Simulation summary

crystal, space group, system, method, remark, result
Mg2Pd4Ag3, #12, -, r²SCAN, -, Fermi-level DOS projected onto Pd 4d orbitals (per eV per Pd atom) 0.18; Fermi-level DOS projected onto Ag 4d orbitals (per eV per Ag atom) 0.042
AgAlO2, #33, "point defect F_O, 4a site (0.12, 0.17, 0.44), in equilibrium with the host's decomposition products", r2SCAN with HSE06 band edges, -, formation energy ΔE_f with the Fermi level at the center of the bandgap 0.86 eV
NbS2ICl, #2, -, r2SCAN+rVV10 shifted to the HSE06 gap, -, n_∞ 2.51; optical dielectric constant 6.30; n(589 nm) 2.69; double refraction at long wavelengths 0.232; double refraction for 589 nm light 0.325; photon energy hν at the 1 per micron onset of direct absorption 2.62 eV
ScMg2Cu, #139, -, r²SCAN, -, principal EFG component V_zz at the Sc site 0.47 ×10²¹ V/m²; EFG asymmetry parameter η at the Sc site 0.00; unsigned quadrupole coupling constant (QCC) of Sc 2.52 MHz; highest ν_NQR(Sc) 0.540 MHz; principal EFG component V_zz at the Cu site 0.37 ×10²¹ V/m²; EFG asymmetry parameter η at the Cu site 0.00
cubic Y2O3, #206, Zr_Y-H_i pair, HSE, -, "binding energy ((Zr_Y-H_i)^•• formed from Zr_Y^• + H_i^•, positive = bound) -0.26 eV; binding energy ((Zr_Y-H_i)^× formed from Zr_Y^• + H_i′, positive = bound) 0.29 eV; binding energy ((Zr_Y-H_i)′ formed from Zr_Y^× + H_i′, positive = bound) 0.14 eV; binding energy ((Zr_Y-H_i)′′ formed from Zr_Y′ + H_i′, positive = bound) -0.05 eV"
Al5P3AsSb, #160, "(11-20) surface plane, 4.0 Å thick", r2SCAN+rVV10, -, surface IP 5.9 eV
Cd4SSe2Te, #99, -, r²SCAN, -, elastic stiffness coefficient c33 50.09 GPa; elastic stiffness coefficient c44 24.55 GPa; Hill-averaged Poisson ratio 0.315; isotropic aggregate V_P 3.571 km s⁻¹; v_t (polycrystal) 1.857 km s⁻¹; elastic-constant Debye temperature T_D 214.7 K
Rb2ThBr4Cl2, #12, -, r2SCAN+rVV10 shifted to the HSE06 gap, -, "n(589 nm) nearly ⊥ bc 1.77; refractive index n_b at 589 nm 1.81; refractive index (589 nm, 6° from c) 1.81"
Sc4Pb2N, #139, -, r²SCAN, -, lightness in the CIE L*a*b* color space 74; CIELAB a* 0.00; CIELAB b* 9; C* (CIELAB color) 9
LaSI, Pbca, -, "an estimate of Ce³⁺'s light (PBEsol ΔSCF and a learned potential's force constants, scaled to measurement)", -, estimated Ce³⁺ 5d→4f emission energy 3.06 eV
VCoGe, #194, -2.4% isotropic strain within the (0001) plane, HSE, "doubtful: the average over energy may be far from the value at the Fermi level itself, and can even change the other way", electronic DOS in a window of about ±0.2 eV centered on the Fermi energy 0.670 states/eV per atom
CuMo2SbO8, #15, -, r²SCAN, -, "bandgap (r2SCAN, SOC not included) 0.76 eV"
ordered Ba0.625Sr0.25Ca0.125, #26, -, r²SCAN, -, principal EFG component V_zz at the Ca site -0.74 ×10²¹ V/m²; EFG asymmetry parameter η at the Ca site 0.64; unsigned quadrupole coupling constant (QCC) of Ca 0.726 MHz; highest ν_NQR(Ca) 0.149 MHz
Cu2SnSiAs4, I-4, -, r²SCAN, -, ħω_p 3.74 eV; √⟨v_F²⟩ 4.74 ×10⁵ m/s; ρ_0 × λ 19.1 ×10⁻¹⁶ Ω m²; minimum plasma frequency 3.65 eV; maximum plasma energy ħω_p 3.91 eV; product of bulk resistivity and mean free path (ρ_0λ) along the optimal axis 18.3 ×10⁻¹⁶ Ω m²
Ta3MnB7, #63, -, r²SCAN, -, average net Bader charge per Ta atom 1.54 e; average net Bader charge per Mn atom 0.52 e; average net Bader charge per B atom -0.73 e
ZnPdAu6, I4/mmm, on the lattice of CdPdAu6, DFT-LDA, -, computed energy band gap 0.0 eV
KHgMnCl5, #15, -, r2SCAN+U+rVV10, -, principal EFG component V_zz at the K site 1.56 ×10²¹ V/m²; EFG asymmetry parameter η at the K site 0.54; unsigned quadrupole coupling constant (QCC) of K 2.28 MHz; highest ν_NQR(K) 1.19 MHz; principal EFG component V_zz at the Mn site 1.53 ×10²¹ V/m²; EFG asymmetry parameter η at the Mn site 0.68
Pb3Si3N8, #174, -, HSE, doubtful, hole eff. mass (directional harmonic avg.) 1.565 m_e
HfZr6Zn5, #71, -, r²SCAN, -, "resistivity × MFP, worst axis 23.2 ×10⁻¹⁶ Ω m²"
α-Sb2Te3, -, electrons as charge carriers, r2SCAN + spin-orbit coupling, "The undoped crystal's own electrons and holes change the coefficient by 10 μV/K or more up to 10¹⁸ per cm³ at 300 K, up to 10¹⁹ at 600 K and up to 10²⁰ at 900 K, and the second set's often at heavier doping and lower temperature too. Those values, of which some even have their sign reversed, hang on the gap, and on giving electrons and holes the same relaxation time. r2SCAN usually makes a gap too narrow. HSE06 gives these bands a gap of 0.04 eV", Seebeck coefficient α for a doping density of 1e+18/cm³ at 600 K 32 μV/K; Seebeck coefficient α for a doping density of 1e+19/cm³ at 600 K -102 μV/K; Seebeck coefficient α for a doping density of 1e+20/cm³ at 600 K -121 μV/K; Seebeck coefficient α for a doping density of 1e+21/cm³ at 600 K -82 μV/K
Ca8AsP3I4, #166, point defect V_P, HSE, further charges may be stable, (+2/+1) level relative to the valence band maximum 0.93 eV; (+2/+1) level's depth below the conduction band minimum 1.34 eV
La3TiBi5, #193, "(10-10) surface plane, La termination above Bi", r2SCAN+rVV10, -, displacement of surface lanthanum atoms away from the middle of the slab -0.28 Å
CsAgUSe3, #63, -, r2SCAN+rVV10, -, principal EFG component V_zz at the Cs site 5.66 ×10²¹ V/m²; EFG asymmetry parameter η at the Cs site 0.11; unsigned quadrupole coupling constant (QCC) of Cs 0.469 MHz; highest ν_NQR(Cs) 0.100 MHz; principal EFG component V_zz at the Ag site -3.22 ×10²¹ V/m²; EFG asymmetry parameter η at the Ag site 0.36
Na2CdSiSe4, I-42m, -, r²SCAN, -, formation energy from the elements -0.9 eV/atom